Simulation summary

With HSE06 with spin–orbit coupling, we obtain for the InAs1−xPx (x = 0.8125)/InAs1−xPx (x = 0.375) interface grown on InAs0.3125P0.6875(001) a CBO (InAs0.625P0.375 − InAs0.1875P0.8125) of -0.199 eV, a VBO (InAs0.1875P0.8125 − InAs0.625P0.375) of -0.234 eV, a calculated band gap of InAs0.1875P0.8125 of 1.120 eV and a calculated band gap of InAs0.625P0.375 of 0.686 eV. With DFT (r2SCAN), we obtain for SrCa2WN4 (space group Pmn21, no. 31) a cell volume per atom of 17.5 Å³ per atom. In experiments on SrCa2WN4 (Pbca), the volume is 16.82 Å³/atom (diffraction). With PBE0, we obtain for silicon(IV) iodide (space group Pa-3, no. 205) a calculated Eg of 4.75 eV. With DFT (r2SCAN), we obtain for Cu2Sn3 (space group P63/mmc) a R(450 nm) of 71 %, a R(550 nm) of 78 %, a R(633 nm) of 81 % and a R(650 nm) of 81 %. Calculations on Hf3Ti3VN7 (space group R3m, no. 160) with DFT (r2SCAN) yield a length of lattice vector a of 3.084 Å and a c lattice constant of 52.51 Å. With r2SCAN+rVV10, we obtain for cadmium(II) telluride (space group Pnma, no. 62) a formation enthalpy of -0.48 eV atom⁻¹. In the lab, CdTe (F-43m) shows a formation enthalpy of -24.1 kcal/mol. Calculations on TlTmSnBr6 (space group P312, no. 149) with hybrid DFT (HSE06) (remark: 4f levels left out) yield a calculated Eg of 3.92 eV. With DFT (r2SCAN), we obtain for SrCa14Mg (space group P4/mmm) a ħω_p (intraband, unscreened) of 3.11 eV, an energy of the lowest-lying plasmon of 4.25 eV, a photon-energy span of the clear window above the plasmon of 0.00 eV, a plasmonic quality factor −ε1/ε2 at 633 nm of 2.3, a solar energy absorption of an opaque layer of 23 % and a VLT (10 nm film) of 64 %. Calculations on Ba3WN3 (space group P63/m) with r2SCAN+rVV10 yield a bulk modulus B of 49 GPa. With r2SCAN+D3(BJ)-ATM, we obtain for MgBi4O8 (space group P-1, no. 2) ((001) in-plane biaxial strain of +2%) a calculated min. direct gap of 1.156 eV. Calculations on GeSbS (space group C2/m, no. 12) with r2SCAN+rVV10 yield an imaginary part of the dielectric constant due to interband transitions at 0.5 eV of 12, an imaginary part of the dielectric constant due to interband transitions at 0.75 eV of 5.1, an imaginary part of the dielectric constant due to interband transitions at 1 eV of 3.6, an imaginary part of the dielectric constant due to interband transitions at 1.25 eV of 3.5, an imaginary part of the dielectric constant due to interband transitions at 1.5 eV of 3.5 and an imaginary part of the dielectric constant due to interband transitions at 2 eV of 5.1. Calculations on CrP2S6 (space group R3, no. 146) with r2SCAN+rVV10 yield a Cr 3d partial density of states at the Fermi level per eV per Cr atom of 0.92, a P 3p partial density of states at the Fermi level per eV per P atom of 0.088 and a S 3p partial density of states at the Fermi level per eV per S atom of 0.76. With DFT (r2SCAN), we obtain for Ti2ZnGe3 (space group Amm2, no. 38) a worst-axis ρ0λ of 20.1 ×10⁻¹⁶ Ω m². With DFT (PBEsol), we obtain for MgHg3SeTe3 (space group R3m, no. 160) a shear modulus (VRH average) of 13.82 GPa, a Hill Young's modulus EH of 37.34 GPa, a stiffness matrix element C11 of 66.80 GPa, a stiffness matrix element C12 of 34.20 GPa, a stiffness matrix element C13 of 27.26 GPa and a stiffness matrix element C33 of 65.04 GPa. Calculations on ZrTiSi (space group P4/nmm, no. 129) with DFT (r2SCAN) yield a free-carrier plasma frequency of 2.67 eV, a Fermi-surface rms average of vF of 3.24 ×10⁵ m/s, a ρλ of 23.9 ×10⁻¹⁶ Ω m², a minimum plasma energy ħω_p of 2.35 eV, a maximum plasma energy ħω_p of 2.82 eV and a ρλ product along the best axis of 22.5 ×10⁻¹⁶ Ω m². Calculations on NaEuAsS4 (space group Ama2, no. 40) with PBEsol+U (remark: signs depend on the cell's orientation) yield a piezoelectric coefficient d15 of 28.9 pC/N, a piezoelectric coefficient d24 of -10.6 pC/N, a piezoelectric coefficient d31 of 15.7 pC/N, a piezoelectric coefficient d32 of -3.8 pC/N and a piezoelectric coefficient d33 of -11.1 pC/N. With DFT (r2SCAN), we obtain for Sc4BC4 (space group I4/mmm, no. 139) a cell volume per atom of 12.5 Å³ per atom. With DFT (r2SCAN), we obtain for Ba2SnPbOs2O12 (space group C2) a formation enthalpy of -1.70 eV atom⁻¹. Calculations on Ti3Nb3Si2 (space group R32, no. 155) with DFT (r2SCAN) yield a R(450 nm) of 51 %, a R(550 nm) of 58 %, a R(633 nm) of 58 % and a R(650 nm) of 58 %. With r2SCAN+rVV10, we obtain for Ba2Cu2ZrSe5 (space group C2/m, no. 12) (calculated at 300 K) a cubic anharmonicity of the forces at classical thermal amplitudes as a percentage of the harmonic term of 23, a percent of heat-carrying phonon scattering due to four-phonon processes of 14 and a tunnelling contribution as a percentage of thermal conductivity of 11. Calculations on Ag3AuIn2Ga2Te8 (space group P-4) with r2SCAN+rVV10 yield a calculated Eg of 0.44 eV. Calculations on Mg2CoI6 (space group P-31m, no. 162) with hybrid DFT (HSE06) yield a magnitude of the largest Co magnetic moment within atomic spheres of 2.66 μ_B. With r2SCAN+rVV10, we obtain for HgGa4Sb4Te (space group R3m, no. 160) (calculated at 600 K) a phonon frequency at which cumulative κ_lat reaches 50% of the total of 58 cm⁻¹ and a phonon frequency at which cumulative κ_lat reaches 90% of the total of 91 cm⁻¹. With r2SCAN+rVV10, we obtain for AlSBr (space group Pca21, no. 29) an average Bader charge of Al of 2.35 e, an average Bader charge of S of -1.59 e and an average Bader charge of Br of -0.76 e.